Calculated properties

1. Ca3Cu2Al7 [C2/m, No. 12], (100)-oriented surface, 4.5 Å thin film: MACE-MPA-0 (machine-learned potential) surface formation energy 0.86 J/m2
2. Zr5CuSn3 [P63/mcm, No. 193]: r²SCAN real part of the dielectric function at 633 nm 6.9, imaginary permittivity ε″ at 633 nm 16
3. Sr3Rh3Si2 [Pnma, No. 62]: r²SCAN first-neighbor distance r(Rh–Si) 2.40 Å, first-neighbor distance r(Sr–Rh) 2.83 Å
4. KIn2PuBr6 [R3, No. 146]: r2SCAN+U theoretical band gap Eg 1.75 eV
5. BaCu(SeO3)2 [Pmn21]: r2SCAN shifted to the HSE06 gap E_onset (direct absorption, α = 1/μm) 3.88 eV, theoretical absorption onset relative to the band gap 0.46 eV, E_onset (direct absorption, α = 10/μm) 4.60 eV, α_dir(589 nm) 0.00 per μm, ideal solar cell efficiency η (thickness L = 0.5 μm, direct absorption) 0.1 %
6. ordered Mg0.25Zn0.75O [P3m1, No. 156], [0001] axis strained uniaxially by +2.25%: HSE theoretical band gap Eg 2.85 eV; vs measured: Mg0.25Zn0.75O (alloy, wurtzite, P63mc): band gap 3.8 eV (film, 300 K, optical absorption)
7. Ba2Cu2O5 [Pna21, No. 33], (110)-oriented surface, terminated by O (out of BaO), with Cu, Ba, half a plane of O, Ba (out of BaO) and BaO beneath: r²SCAN position of filled surface states above the valence band edge 0.27 eV, energy of the lowest unoccupied surface state below the CBM 0.69 eV, half the trace of the surface stress tensor (tensile positive) 0.5 N/m
8. La6InSn2 [P-62m, No. 189]: r²SCAN bulk modulus 44 GPa
9. MgHgSeS [R3m, No. 160], mobile holes (h⁺): r2SCAN with spin–orbit coupling (remark: The undoped crystal's own electrons and holes change the coefficient by 10 μV/K or more up to 10¹⁸ per cm³ at 900 K, and the second set's often at heavier doping and lower temperature too. Those values hang on the gap, and on giving electrons and holes the same relaxation time. r2SCAN usually makes a gap too narrow. HSE06 gives these bands a gap of 1.12 eV) thermoelectric power at 600 K and a carrier density of 1e+18 cm⁻³ 590 μV K⁻¹, thermoelectric power at 600 K and a carrier density of 1e+19 cm⁻³ 397 μV K⁻¹, thermoelectric power at 600 K and a carrier density of 1e+20 cm⁻³ 218 μV K⁻¹, thermoelectric power at 600 K and a carrier density of 1e+21 cm⁻³ 91 μV K⁻¹
10. TiWMoCo [Imm2, No. 44], keeping the TiNbMoCo lattice: DFT-LDA DOS near EF (about ±0.2 eV) 1.310 states/eV per atom, mean Fermi velocity ⟨vF⟩ 2.651 10⁵ m/s, spin polarization around the Fermi energy 1.04 %, largest on-site spin moment 0.162 μ_B
11. CaLa2P [R-3m, No. 166], (11-20)-oriented surface, 8.0 Å thin film: HISS+SOC work function Φ 2.75 eV
12. KNaRhO3 [C2/m, No. 12]: r²SCAN magnetic moment 0.17 μ_B/atom
13. fcc Co (110)/monoclinic V2O5 (001) junction: r2SCAN+rVV10 (remark: this method failed a lab check: work of separation) work of separation 2.06 J/m2
14. SrTi3O7 [P21/m, No. 11]: HSE theoretical band gap Eg 4.23 eV
15. Ba2NpO3N [Immm, No. 71]: r²SCAN magnitude of the Np spin magnetic moment with spin-orbit coupling 1.78 μ_B
16. In2GaAs3 [I-4m2], holes: r2SCAN with spin–orbit coupling (remark: The undoped crystal's own electrons and holes change the coefficient by 10 μV/K or more up to 10¹⁹ per cm³ at 600 K and up to 10¹⁹ at 900 K, and the second set's often at heavier doping and lower temperature too. Those values, of which some even have their sign reversed, hang on the gap, and on giving electrons and holes the same relaxation time. r2SCAN usually makes a gap too narrow. HSE06 gives these bands a gap of 0.49 eV) thermoelectric power at room temperature and a carrier density of 1e+18 cm⁻³ 391 μV K⁻¹, thermoelectric power at room temperature and a carrier density of 1e+19 cm⁻³ 233 μV K⁻¹, thermoelectric power at room temperature and a carrier density of 1e+20 cm⁻³ 102 μV K⁻¹, thermoelectric power at room temperature and a carrier density of 1e+21 cm⁻³ 41 μV K⁻¹
17. In4NAs2Bi [R3m, No. 160], keeping the In4NAs2Sb lattice: PET-OMAD-S (machine-learned potential) wavenumber of the lowest-lying optical phonon at the Brillouin zone centre (negative if imaginary) 15.84 cm-1
18. Sb2TeSe2 [R3m, No. 160]: G0W0 from r2SCAN (with r2SCAN's spin-orbit coupling added) theoretical lowest direct G₀W₀ quasiparticle gap including SOC 0.29 eV, theoretical minimum direct gap minus fundamental gap from G0W0 with spin-orbit coupling 0.00 eV
19. Nb3Rh3Pd2 [Immm, No. 71]: r²SCAN interband ε2 at 3 eV 26, interband ε2 at 5 eV 10
20. Mg2AgGa3 [Pmm2]: r²SCAN Ag-4d N(EF) per eV per Ag atom 0.054, Ga-4s N(EF) per eV per Ga atom 0.095, Ga-4p N(EF) per eV per Ga atom 0.37
21. TiMn4Ga [C2/m, No. 12]: r²SCAN atomic volume 14.6 Å^3/atom
22. AlAsS4 [I-4, No. 82]: r²SCAN C33 41.29 GPa, C44 26.32 GPa, Poisson's ratio (Hill) 0.231, polycrystalline longitudinal sound velocity 4.057 km s⁻¹, speed of sound (shear waves, polycrystal) 2.399 km s⁻¹, Debye temperature derived from elastic moduli 273.8 K
23. NaAgF6 [R-3, No. 148]: G0W0+BSE binding energy of the first direct exciton 3.799 eV, photon energy of the first optically allowed exciton resonance 4.201 eV
24. Cs2LiRuCl6 [P-3m1, No. 164]: r2SCAN+rVV10 electron effective mass m* 12.00 m_e